Simulation summary

Calculations on Na2GeS3 (P21/c) with r2SCAN+rVV10 yield a bulk elastic modulus of 23 GPa.

With r²SCAN, we obtain for Sc3Au5 (#123) a bulk elastic modulus of 126 GPa.

With GGA-PBEsol, we obtain for RbNaRhF6 (#149) a bulk elastic modulus of 22 GPa.

Calculations on C10H6BrN3S (#2) with r2SCAN+rVV10 yield a bulk elastic modulus of 11 GPa.

With r2SCAN+rVV10, we obtain for TlIn3Te3 (#58) a bulk elastic modulus of 31 GPa.

With r2SCAN+U, we obtain for FeSbO2F2 (#15) a bulk elastic modulus of 70 GPa.

With r²SCAN, we obtain for La2Y3Ru2 (C2/m) a bulk elastic modulus of 47 GPa.

With r2SCAN+rVV10, we obtain for ErCl3 (C2/m) a bulk elastic modulus of 14 GPa.

Calculations on Fe3PtN (Pm-3m) with r²SCAN yield a bulk elastic modulus of 218 GPa.

With r²SCAN, we obtain for LiBaYS3 (#63) a bulk elastic modulus of 52 GPa.

Calculations on promethium sesquisulfide (#167) with r²SCAN yield a bulk elastic modulus of 69 GPa.

With r²SCAN, we obtain for Nb6IrGa (#200) a bulk elastic modulus of 203 GPa.

Calculations on lutetium dodecaboride (#225) with r²SCAN yield a bulk elastic modulus of 225 GPa. Experiment gives LuB12 (Fm-3m) a bulk modulus of 224.9 GPa (experimental value quoted from Czopnik et al.).

With r2SCAN+rVV10, we obtain for BiInTe2 (#166) a bulk elastic modulus of 37 GPa.

With r²SCAN, we obtain for crawfordite (Na3Sr(CO3)(PO4)) a bulk elastic modulus of 56 GPa.

With r²SCAN, we obtain for BaPd(PO4)2 (C2/m) a bulk elastic modulus of 73 GPa.

With Stillinger-Weber (force field), we obtain for Zn4SSe2Te (I-4) a bulk elastic modulus of 76 GPa.

With r2SCAN+U, we obtain for Y4Ni3MnO12 (#2) a bulk elastic modulus of 193 GPa.

With r²SCAN, we obtain for Sr3SbO6 (#148) a bulk elastic modulus of 92 GPa.

Calculations on SrP5 (#11) with r²SCAN yield a bulk elastic modulus of 38 GPa.

With r²SCAN, we obtain for Sc2InSe4 (#63) a bulk elastic modulus of 58 GPa.

Calculations on TmCo2Ge2 (#139) with r²SCAN yield a bulk elastic modulus of 117 GPa.

Calculations on Pd7SnBi2P2 (#139) with r²SCAN yield a bulk elastic modulus of 117 GPa.

With r²SCAN, we obtain for Cu2SiS3 (#43) a bulk elastic modulus of 88 GPa.

Calculations on V2GeC (P63/mmc) with rev-vdW-DF2 yield a bulk elastic modulus of 187 GPa. Experimentally, it has a bulk modulus of 165 GPa (MAX phase).

Calculations on Cs2CaZn2SeS3 (#8) with HSE06 yield a bulk elastic modulus of 29 GPa.

With r²SCAN, we obtain for sodium orthothioborate (#15) a bulk elastic modulus of 23 GPa.

Calculations on Rb2(C6HO4Cl2)2(C6H2O4Cl2)·6H2O (P-1) with r2SCAN+rVV10 yield a bulk elastic modulus of 22 GPa.

Calculations on Zr3IrPdAuZn3 (#174) with r²SCAN yield a bulk elastic modulus of 144 GPa.

With r2SCAN+rVV10, we obtain for lithium iodide (#194) a bulk elastic modulus of 23 GPa. Measurements on LiI (Fm-3m) find a bulk modulus of 17.1 GPa (ultrasonics).

With r2SCAN+rVV10, we obtain for Sb14Te13S8 (#148) a bulk elastic modulus of 25 GPa.

With r2SCAN+rVV10, we obtain for Au2AsTe (#8) a bulk elastic modulus of 45 GPa.